{"formula": "Er5Ru2O12", "sg": "C2/m", "xc": "hybrid DFT (HSE06)", "remark": "4f levels left out", "calculated band gap [eV]": 2.32}
{"formula": "NaAg2Cd4", "sg": "I4/mmm", "xc": "DFT (r2SCAN)", "electric field gradient Vzz at Na [×10²¹ V/m²]": -0.05, "ηQ(Na)": 0.00, "Na quadrupolar coupling magnitude [MHz]": 0.127, "highest Na NQR frequency [MHz]": 0.064, "electric field gradient Vzz at Ag [×10²¹ V/m²]": -4.10, "ηQ(Ag)": 0.00}
{"formula": "(ZnO)0.788(In2O3)0.152(Ga2O3)0.061 glass", "xc": "r²SCAN+rVV10", "remark": "a learned potential made the glass", "mass density ρm [g/cm³]": 5.95}
{"formula": "CePuO5", "sg": "C2/c", "xc": "r²SCAN+U", "closest Pu–O contact distance [Å]": 1.85, "closest Ce–O contact distance [Å]": 2.14}
{"formula": "Mn5Al", "sg": "Cmmm", "xc": "DFT (r2SCAN)", "absorption cross section per particle volume (C_abs/V) for a small sphere immersed in water, 400 to 700 nm [μm²/μm³]": 16, "absorption cross section per particle volume (C_abs/V) for a small sphere immersed in water, 700 to 1350 nm [μm²/μm³]": 5.3}
{"formula": "InRhBr6", "sg": "C2", "case": "nanosheet, 2-layer", "xc": "MACE-MPA-0+D3(BJ) (machine-learned potential)", "cleaving energy [J/m2]": 0.21}
{"formula": "CaSi6N8", "sg": "Imm2", "xc": "DFT (r2SCAN)", "refractive index na (E ∥ a)": 2.051, "refractive index for polarisation parallel to the b-axis": 2.047, "nc": 2.096}
{"formula": "TlFeIrO6", "sg": "P312", "xc": "r²SCAN+U", "in-plane (ab) hole effective mass [m_0]": 3.2, "hole effective mass along c [m_0]": 1.8}
{"formula": "Bi2SbAs", "sg": "R3m", "xc": "r²SCAN+rVV10", "crystallographic density Dx [g/cm³]": 8.37, "energy relative to competing phases [meV atom⁻¹]": 18, "cohesion energy [eV per atom]": 2.75, "D(EF) [per eV per atom]": 0.02}
{"formula": "ordered Ba0.5Ca0.5As", "sg": "P-6m2", "xc": "r²SCAN+rVV10", "pressure derivative of the band gap [meV/GPa]": 11.5, "calculated dE_g/d ln V [eV]": -0.51, "calculated V(∂Eg^dir/∂V) [eV]": -1.35, "bulk modulus [GPa]": 44.1}
{"formula": "Hf3TcRu2", "sg": "P4/mmm", "xc": "DFT (r2SCAN)", "CIE L*": 76, "color coordinate a*": 2, "CIE b*": 1, "metric chroma C*ab": 2}
{"formula": "YLuZrP3", "sg": "Cmcm", "xc": "MS-B86bl", "remark": "doubtful: it includes the strain energy of another functional's geometry", "heat of formation [eV per atom]": -1.55}
{"formula": "Al2SbTe4", "sg": "P4/nnc", "xc": "r²SCAN+rVV10", "electric field gradient Vzz at Sb [×10²¹ V/m²]": -23.9, "ηQ(Sb)": 0.00, "Sb quadrupolar coupling magnitude [MHz]": 314, "highest Sb NQR frequency [MHz]": 94.2, "electric field gradient Vzz at Te [×10²¹ V/m²]": -12.8, "ηQ(Te)": 0.40}
{"formula": "AgZnGa2", "sg": "P4/mmm", "xc": "DFT (r2SCAN)", "optical dielectric constant (real part, 633 nm)": -25, "imaginary permittivity ε″ at 633 nm": 19}
{"formula": "Sc3HfFe8", "sg": "R3m", "xc": "DFT (r2SCAN)", "heat of formation [eV per atom]": -0.20}
{"formula": "VIr3", "sg": "Pm-3m", "observed": "volume = 13.83 Å³/atom (diffraction)", "xc": "DFT-PBEsol", "cell volume per atom [A^3/atom]": 13.7}